crystal; symmetry; system; observed; functional; remark; result
HfMnFe4; F-43m; -; -; r2SCAN meta-GGA; -; "total DOS at the Fermi energy calculated with SOC 0.61 per eV per atom; E_coh (SOC) 4.74 eV per atom"
I2KTl; R3m, #160; +4.5% uniaxial strain along [11-20], other dimensions held; -; PET-OMat-S (machine-learned potential); -; minimum optical phonon frequency ω_min at the Γ point (imaginary modes negative) 26.91 cm^-1
Cu2MgSe2; P-3m1, #164; -; -; r2SCAN meta-GGA; -; atomic volume 17.8 Å^3/atom
Ag3PS4 (silver orthothiophosphate); Pmn2_1, #31; Li in an interstitial position (Li_i), in the growth that favours it most; -; r2SCAN with HSE06 band edges; further charges may be stable; formation energy (charge +1, Fermi level at VBM) -0.11 eV
Ag2CdGeS4; Pmn2_1, #31; -; -; Boltzmann equation in the hybrid HSE06; -; "off-diagonal fraction κ_OD/κ_L at 300 K from phonon Boltzmann transport at the HSE06 level 10.48 %; κ_ph anisotropy ratio (max/min, 300 K, HSE06-BTE) 1.35; κ_L along the lowest-κ direction at 300 K (HSE06, BTE) 0.95 W/m-K; average phonon linewidth-to-frequency ratio at 300 K from the Boltzmann transport equation with HSE06 4.38 %; directionally averaged HSE06 κ_L at 300 K 1.1 W/m-K"
B4CuHo2O10; P2_1/c, #14; at 300 K; -; r2SCAN meta-GGA; -; "median mean free path of heat-carrying phonons 74 nm; median v_g of heat-carrying phonons 3.5 km/s; median lifetime of heat-carrying phonons 22 ps"
B2 CdTm; -; -; -; MS2; -; formation energy per atom -0.32 eV per atom
CCsLiN2; P2/c, #13; Li vacancy (V_Li), in the growth that favours it most; -; r2SCAN with HSE06 band edges; further charges may be stable; "formation energy (charge +1, Fermi level at VBM) 3.03 eV; formation energy (charge 0, Fermi level at VBM) 2.30 eV; formation energy (charge -1, Fermi level at VBM) 3.17 eV"
paralaurionite (lead chloride hydroxide); -; C at the O position (C_O); -; r2SCAN+rVV10 with HSE06 band edges; -; N_unpaired (q = -2) 0.00
CaV2O4; P21/c; (001) surface, ending in Ca over O; -; r2SCAN+U; -; "energy of occupied surface states above the valence band maximum 0.32 eV; bulk CBM minus lowest unoccupied surface-state energy 0.20 eV; direction-averaged surface stress (tensile positive) -1.0 N/m"
PdRhV6; Pm-3, #200; -; -; r2SCAN meta-GGA; -; "minimum V–V interatomic distance 2.36 angstrom; minimum vanadium–rhodium bond distance d_min 2.66 angstrom; minimum vanadium–palladium bond distance d_min 2.67 angstrom"
UAl3; Pm-3m; +2.25% uniaxial strain along [001]; unstrained UAl3 (Pm-3m): volume = 19.23 Å³/atom (diffraction); SevenNet-0 (machine-learned potential); not the ground state; atomic volume 19.5 Å^3/atom
Cu4O4V; I-4m2, #119; -; -; r2SCAN+U; -; magnetic moment 0.00 μ_B/atom
CdFeO4Sn; Imma, #74; -; -; r2SCAN+U; -; "Bader partial charge averaged over Cd sites 1.28 e; Bader partial charge averaged over Fe sites 1.46 e; Bader partial charge averaged over Sn sites 2.51 e; Bader partial charge averaged over O sites -1.32 e"
C12H17OP; P2_1, #4; -; -; r2SCAN+rVV10; -; elastic tensor component C46 2.3 GPa
NbMoCr3C2; Cm; +2% uniaxial strain along [001]; -; HSE06 hybrid DFT; doubtful: the average over energy may be far from the value at the Fermi level itself, and can even change the other way; DOS within ~0.2 eV of E_F 0.416 states/eV per atom